Measured properties

ThSiO4 (thorite, I41/amd, 24 atoms per cell) was studied experimentally, and its unit cell volume equals 320.4 Å³.
LiY2Si2 (P4/mbm, Z = 2) was studied experimentally, and its unit cell volume equals 209.2 Å³.
CrH12Cl3O6 (R-3c, hexagonal axes, 132 atoms per cell, diffraction) was studied experimentally, and its unit cell volume equals 1466 Å³.
As measured, K2SO4 (Pnma, 28 atoms per cell, 296 K, diffraction) is found to have a unit cell volume of 434.6 Å³.
Cr (body-centered cubic, paramagnetic, Im-3m, 2 atoms per cell, 333 K, quoted from literature) was studied experimentally, and its unit cell volume equals 24.03 Å³.
As measured, Ba2YHO3 (anion-ordered Ruddlesden-Popper-type layered perovskite, tetragonal, P4/nmm, Z = 2, powder diffraction) is found to have a unit cell volume of 265.2 Å³.
As measured, CrO2 (tetragonal, P42/mnm, Z = 2) is found to have a unit cell volume of 57.06 Å³.
As measured, CuSe (α, klockmannite, P63/mmc, Z = 6, sub-cell, X-ray diffraction) is found to have a unit cell volume of 231.8 Å³.
LaPb3 (Pm-3m, Z = 1, diffraction) was studied experimentally, and its unit cell volume equals 117.9 Å³.
As measured, C8H6ClF3N2O4 (P-1, 48 atoms per cell, 293 K, diffraction) is found to have a unit cell volume of 554 Å³.
Ni3Sn (Fe3Al type (D0_3), Fm-3m, Z = 4) was studied experimentally, and its unit cell volume equals 213.8 Å³.
As measured, Rb2CrF6 (Fm-3m, 36 atoms per cell, diffraction) is found to have a unit cell volume of 619.1 Å³.
As measured, Zn2Al(OH)6Sb(OH)6 (zincalstibite, P-3, 28 atoms per cell) is found to have a unit cell volume of 240 Å³.
As measured, KAlSiO4 (kalsilite, P63, 14 atoms per cell, natural mineral, 2.1% Na2O, 1.6% Fe2O3) is found to have a unit cell volume of 198.1 Å³.
HfMo2 (MgNi2 type (C36), P63/mmc, 24 atoms per cell) was studied experimentally, and its unit cell volume equals 429.5 Å³.
As measured, Cu12Sb4S13 (tetrahedrite, I-43m, 58 atoms per cell, 298 K, X-ray diffraction) is found to have a unit cell volume of 1101 Å³.